Calculated properties

tetragonal O6 Rh2 W1 [P4_2/mnm, No. 136] (temperature: 300) was studied in r²SCAN+U, where its phonon thermal conductivity κ_ph in the direction where it is highest, from the Boltzmann equation with r2SCAN+U at room temperature equals 19.88 W/mK, its directionally averaged isotopically pure lattice thermal conductivity κ_lat at room temperature from the Boltzmann transport equation with r²SCAN+U equals 18.12 W/mK, its relative weight of four-phonon processes in the scattering of heat-conducting phonons at room temperature (r2SCAN+U Boltzmann transport) equals 4.0 %, its mean free path at which the normalized cumulative κ_ph reaches 0.5 at room temperature in r²SCAN+U BTE calculations equals 66.1 nm, its κ_L along a at room temperature (BTE, r2SCAN+U) equals 19.88 W/mK and its r2SCAN+U phonon thermal conductivity in the b direction at room temperature from the Boltzmann transport equation equals 19.88 W/mK.
Within GGA-PBEsol, tetragonal Nb1 Ta1 W6 [P4/mmm, No. 123] is found to have a theoretical band gap E_g of 0.00 eV.
Within GGA-PBEsol, Zn5Se3STe [Cm] (+1% biaxial strain in the (001) plane) is found to have a wavenumber of the lowest-lying optical phonon at the Brillouin zone centre (negative if imaginary) of 49.42 cm-1.
Within r²SCAN, rhombohedral Cs2 I6 V1 [R-3m, No. 166] is found to have a paramagnetic Curie temperature θ_p of 58 K.
Measurements on AlSb (F-43m) find a band gap of 1.62 eV (cubic, 298 K). Within an optimally tuned hybrid with spin-orbit coupling, B3 AlSb (geometry optimized at the r²SCAN+rVV10 level) is found to have a theoretical band gap E_g of 1.66 eV.
Ca6RuSb2 [P-62m] was studied in r²SCAN+rVV10, where its Fermi-level DOS including spin-orbit effects equals 0.31 per eV per atom.
orthorhombic Fe1 Ir4 Ru1 [Pmmm, No. 47] was studied in r²SCAN, where its magnetic moment on the iron atom equals 3.05 Bohr magnetons and its magnetic moment on the ruthenium atom equals 0.09 Bohr magnetons.
tetragonal Ag2 Ga1 Sb1 Se4 [I-4, No. 82] was studied in r²SCAN+rVV10, where its theoretical E_g^dir (with SOC) equals 1.22 eV.
Within r²SCAN + spin-orbit coupling, V2MoSe2S4 [P3m1] is found to have a magnetocrystalline anisotropy constant of -0.21 MJ/m³ and a magnetic anisotropy energy (MAE) of -0.11 meV per magnetic atom.
triclinic Ba2 Se1 Sr2 Te7 Ti2 [P1, No. 1] (external pressure of 4 GPa) was studied in r²SCAN (remark: doubtful: it relaxed to a cell whose proportions differ from the given one's by over 8%), where its wavenumber of the lowest-lying optical phonon at the Brillouin zone centre (negative if imaginary) equals 32.23 cm-1.
Within r²SCAN+rVV10, beta-CsSnBr3 is found to have a density-of-states mass of conduction electrons of 0.37 m₀, an electron effective density of states (Nc) at room temperature of 5.7e+18 cm⁻³, a spacing of the two lowest CBs of 0.09 eV, a m_h* of 0.090 m₀, a valence band DOS mass of 0.084 m₀ and a VB effective density of states at room temperature of 6.1e+17 cm⁻³.
Sc4Ni2ZnGa [R-3m] was studied in r²SCAN, where its C_abs/V of a small sphere in water (400–700 nm) equals 15 μm²/μm³ and its C_abs/V of a small sphere in water (700–1350 nm) equals 13 μm²/μm³.
Experiment gives Al1 Cu2 Ga1 Te4 (alloy, I-42d) a band gap of 1.45 eV (nanostructure). Within r²SCAN + spin-orbit coupling, tetragonal Al1 Cu2 Ga1 Te4 [I-4, No. 82] is found to have a r2SCAN+SOC band gap of 0.83 eV.
The (102) surface of LaCuOTe [P4/nmm] (ending in CuO over Te, from the bulk band edges) was studied in r²SCAN, where its surface ionization energy equals 3.90 eV.
orthorhombic Au7 Ca2 [Cmcm, No. 63] was studied in r²SCAN, where its principal EFG component V_zz at the Ca site equals 1.17 ×10²¹ V/m², its Ca quadrupolar asymmetry parameter η_Q equals 0.60, its size of the Ca NMR quadrupolar coupling C_Q equals 1.15 MHz and its highest Ca NQR frequency equals 0.237 MHz.
Within r²SCAN+rVV10, glassy 69.5HfO2·22Al2O3·8.5ZrO2 (remark: a learned potential made the glass) is found to have a harmonic phonon specific heat at 500 K of 0.418 J g⁻¹ K⁻¹ and a harmonic phonon specific heat at 600 K of 0.435 J g⁻¹ K⁻¹.
orthorhombic K1 Nb1 O6 Te1 [Ima2, No. 46] was studied in r²SCAN, where its hull distance equals 0.0 meV/atom, its E_coh per atom equals 4.99 eV/atom, its calculated density equals 4.31 g cm⁻³ and its formation enthalpy with spin-orbit coupling equals -2.032 eV/atom.
An Ag interstitial (Ag_i) in tetragonal Ag2 Ca1 O4 [I4_1/a, No. 88] (μ_i fixed by the host's decomposition phases) was studied in r²SCAN with HSE06 band edges (remark: further charges may be stable), where its formation energy (charge +3, Fermi level at VBM) equals -0.31 eV, its formation energy (charge +2, Fermi level at VBM) equals 0.23 eV and its formation energy (charge +1, Fermi level at VBM) equals 1.53 eV.
Within GGA-PBEsol, rhombohedral Al4 As7 In4 N1 [R3m, No. 160] is found to have a mean atomic volume of 23.7 Å³/atom.
Experiment gives unstrained TiAg (P4/mmm) a volume of 17.17 Å³/atom (diffraction). Within EAM (force field), B11 TiAg [P4/nmm, No. 129] (uniaxially strained by +2.4% along [110]) is found to have a mean atomic volume of 17.8 Å³/atom.
Within r²SCAN+rVV10, BaFe2Se3 [Pmc21] is found to have a F_vib(50 K) of 26 meV/atom, a F_vib(100 K) of 20 meV/atom, a F_vib(200 K) of -5 meV/atom, a F_vib(298 K) of -40 meV/atom, a F_vib(600 K) of -193 meV/atom and a F_vib(1000 K) of -455 meV/atom.
Within r²SCAN, tetragonal Au3 La2 Sn1 Zn4 [P-4m2, No. 115] is found to have a PDOS(E_F) of lanthanum 5d orbitals per eV per atom of La of 1.37, a PDOS(E_F) of lanthanum 4f orbitals per eV per atom of La of 0.14, a PDOS(E_F) of gold 5d orbitals per eV per atom of Au of 0.080, a PDOS(E_F) of zinc 3d orbitals per eV per atom of Zn of 0.011, a PDOS(E_F) of tin 5s orbitals per eV per atom of Sn of 0.044 and a PDOS(E_F) of tin 5p orbitals per eV per atom of Sn of 0.40.
Within DD-RSH-CAM, Li incorporated on the Mg sublattice (LiMg) in corundum-type Mg4Ta2O9 (4d position, fractional coordinates 1/3, 2/3, 0.31) is found to have a (2+/+) thermodynamic transition level above the valence band edge of 1.36 eV, a (2+/+) thermodynamic transition level below the conduction band edge of 6.51 eV, a (+/0) thermodynamic transition level above the valence band edge of 1.88 eV, a (+/0) thermodynamic transition level below the conduction band edge of 5.99 eV, a (0/-) thermodynamic transition level above the valence band edge of 2.19 eV and a (0/-) thermodynamic transition level below the conduction band edge of 5.68 eV.
Within r²SCAN, tetragonal Fe1 Ni1 Rh2 [P4/mmm, No. 123] is found to have a PDOS(E_F) of iron 3d orbitals per eV per atom of Fe of 0.41, a PDOS(E_F) of nickel 3d orbitals per eV per atom of Ni of 0.93 and a PDOS(E_F) of rhodium 4d orbitals per eV per atom of Rh of 1.01.